Calculated properties

Within DFT (r2SCAN), HfZrMo₄ (space group F4̄3m) is found to have a mean Bader basin volume (Hf) of 15.2 Å³, a mean Bader basin volume (Zr) of 14.7 Å³ and a mean Bader basin volume (Mo) of 19.7 Å³.
Ge2TiNbO6 (space group R3) was studied in DFT (r2SCAN), where its density of states within about 0.2 eV of the Fermi level equals 0.473 states/eV per atom.
Within r²SCAN+rVV10, C₁₅H₁₇Br₂FeN₂O₃ (space group P1̄) is found to have a mean Bader charge (N) of -1.25 e, a mean Bader charge (H) of 0.07 e, a mean Bader charge (Fe) of 1.83 e, a mean Bader charge (C) of 0.22 e, a mean Bader charge (O) of -1.20 e and a mean Bader charge (Br) of -0.11 e.
K₂MgWO₂(PO₄)₂ (space group P4₁2₁2) was studied in DFT (r2SCAN), where its energy above hull equals 0.0 meV/atom, its cohesive energy equals 5.48 eV/atom, its density equals 3.71 g/cm³ and its formation energy with spin-orbit coupling equals -2.570 eV/atom.
Within DFT (r2SCAN), Ti₅Zn₂Ga (space group I4/mmm) is found to have a shear modulus of 65.1 GPa, a Young's modulus of 164 GPa, a Poisson ratio of 0.26, a density of 5.76 g/cm³, a hydrostatic bulk modulus of 115 GPa and a universal anisotropy index of 1.2.
Within r²SCAN + spin-orbit coupling, electrons in Ag2BeSnSe4 (space group I-42m) (remark: The undoped crystal's own electrons and holes change the coefficient by 10 μV/K or more up to 10¹⁹ per cm³ at 600 K and up to 10¹⁹ at 900 K, and the second set's often at heavier doping and lower temperature too. Those values hang on the gap, and on giving electrons and holes the same relaxation time. r2SCAN usually makes a gap too narrow. HSE06 gives these bands a gap of 0.64 eV) is found to have a highest power factor over relaxation time (with a coefficient of at least 100 microvolt per K, 300 K) of 1.1 ×10¹⁰ W/(m K² s) and a highest power factor over relaxation time (with a coefficient of at least 100 microvolt per K, 600 K) of 14 ×10¹⁰ W/(m K² s).
Within DFT (r2SCAN), CaBePu₂N₄ (space group Cmcm) is found to have a plasma frequency of 1.03 eV, a rms Fermi velocity of 1.99 ×10⁵ m/s, a resistivity times mean free path of 99.2 ×10⁻¹⁶ Ω m², a lowest plasma frequency of 0.63 eV, a highest plasma frequency of 1.48 eV and a resistivity times mean free path along best axis of 58.4 ×10⁻¹⁶ Ω m².
Ag2Pt2O7 (space group Fd-3m) was studied in DFT (r2SCAN), where its electrons per atom (filled shells, Ag 4d) equals 9.4, its band centre from the Fermi level (filled shells, Ag 4d) equals -2.89 eV, its electrons per atom (filled shells, Pt 5d) equals 7.4, its band centre from the Fermi level (filled shells, Pt 5d) equals -4.46 eV, its electrons per atom (filled shells, O 2p) equals 4.8 and its band centre from the Fermi level (filled shells, O 2p) equals -3.70 eV.
Within DFT (r2SCAN), Pt5AgAs (space group P4/mmm) is found to have a states at Fermi level with spin-orbit coupling of 0.71 per eV per atom.
IrZn (space group P-6m2) was studied in DFT (r2SCAN), where its width of hyperbolic range equals 0.00 eV and its mean interband ε2 from 800 to 2500 nm equals 18.
A (010) film of MnFe₃Co (approximately 8 Å thick, indexed in the ordered unit cell, with Pt on the outermost Mn sites) was studied in DFT (r2SCAN), where its computed band gap equals 0.00 eV.
Within r²SCAN+rVV10, FrFeSe₂ (space group C2/c) is found to have a formation energy of -0.94 eV/atom.
Ti6C3O2N (space group C2/m) was studied in DFT (r2SCAN), where its resistivity times mean free path along worst axis equals 22.3 ×10⁻¹⁶ Ω m².
As measured, CoS2 (Pa-3) has a band gap of 0 eV (a metal, no gap). Within r²SCAN+DMFT at 600 K with a fixed double counting, paramagnetic, marcasite CoS₂ (double counting: fixed, bands: r2scan, kelvin: 600) is found to have a paramagnet's gap by DMFT of 0.0 eV.
Ba2Ag3Ga5 (space group P-4m2) was studied in DFT (r2SCAN), where its shear modulus equals 18.4 GPa, its Young's modulus equals 49.5 GPa, its Poisson ratio equals 0.35, its density equals 6.76 g/cm³, its hydrostatic bulk modulus equals 54.3 GPa and its universal anisotropy index equals 0.08.
Within r²SCAN+rVV10 and r²SCAN, KCdCl₃ (space group Pnma) is found to have a strongest infrared line of 166 cm-1, a strongest infrared line's intensity of 133 km/mol, a total infrared intensity of 613 km/mol and a highest polar longitudinal frequency of 263 cm-1.
The O 1s core level of Hf₇ZrO₁₆ (space group I4̄m2) (reference: IrO2, in space group 136) was studied in DFT (r2SCAN), where its binding energy from the valence band top equals 527.77 eV, its binding energy shift equals -2.23 eV, its initial state part of the shift equals -3.85 eV and its screening part of the shift equals 1.62 eV.
Ba3ThSe7 (space group Imm2) was studied in hybrid DFT (HSE06), where its electronic permittivity equals 5.68, its refractive index equals 2.38, its birefringence equals 0.064, its reflectance below the gap equals 0.167 and its electronic polarisability equals 50.4 Å³ per formula unit.
Within DFT (r2SCAN), Li₂CuO₂ (space group Immm) is found to have a mean on site force constant (Li) of 89 N/m, a mean on site force constant (Cu) of 234 N/m and a mean on site force constant (O) of 185 N/m.
A (1 1 4)-oriented surface of Sc₃MgIn₄ (space group I4/mmm) (top layer Sc₃MgIn₄, then Sc₃MgIn₄) was studied in DFT (r2SCAN), where its surface energy equals 1.01 J/m2.
The (0001) surface of α-Ta2C (space group P-3m1) (ending in Ta over C) was studied in DFT (r2SCAN), where its work function equals 4.95 eV.
Within DFT (r2SCAN), MgRu₂Al₁₀ (space group Cmcm) is found to have a mean interband ε2 from 800 to 2500 nm of 38.
Within r²SCAN+U and HSE06, Y₃Fe₂Ga₃O₁₂ garnet is found to have a static dielectric constant of 14.1.
Within PBEsol+U, VMo3Se8 (space group P-6m2) (remark: signs depend on the cell's orientation) is found to have a piezoelectric stress coefficient (e22) of 0.17 C/m².
Within r²SCAN+rVV10, C₃H₄KN₇O (space group P2₁) is found to have a shear modulus of 11.5 GPa, a Young's modulus of 29.7 GPa, a Poisson ratio of 0.29, a density of 1.90 g/cm³, a hydrostatic bulk modulus of 19.1 GPa and a universal anisotropy index of 4.1.
Hafnium replacing zirconium (HfZr) in ZrNb₂CN₂ (space group P3̄m1) (on 1 of 4 sublattice sites) was studied in hybrid DFT (HSE06), where its substitution energy equals 0.08 eV.
VMn3Rh4 (space group Pmmm) was studied in DFT (r2SCAN), where its mean Bader charge (V) equals 1.25 e, its mean Bader charge (Mn) equals 0.80 e and its mean Bader charge (Rh) equals -0.91 e.
Nb₂NiTe₅ (space group Cmcm) was studied in r²SCAN+rVV10, where its resistivity times mean free path along worst axis equals 659 ×10⁻¹⁶ Ω m².
An aluminum antisite on the copper site (AlCu) in Cu₂Al₂Se₃S (space group C2) (growth conditions giving the lowest defect formation energy) was studied in r²SCAN with HSE06 band edges, where its formation energy with Fermi level in mid gap equals 1.80 eV.
K₃Cr(OH)₆ (space group R3̄c) was studied in hybrid DFT (HSE06), where its computed least direct gap equals 4.73 eV.
Ge₃Te₄ (space group C2/m) was studied in r²SCAN+rVV10, where its bulk modulus equals 44 GPa.
Within DFT (r2SCAN), W2IrCo2Si4 (space group P3m1) is found to have a density of states within about 0.2 eV of the Fermi level of 0.590 states/eV per atom, a shear modulus (Hill average) of 85.59 GPa, a Young's modulus (Hill average) of 227.0 GPa, an elastic constant C11 of 337.7 GPa, an elastic constant C12 of 166.9 GPa and an elastic constant C13 of 149.5 GPa.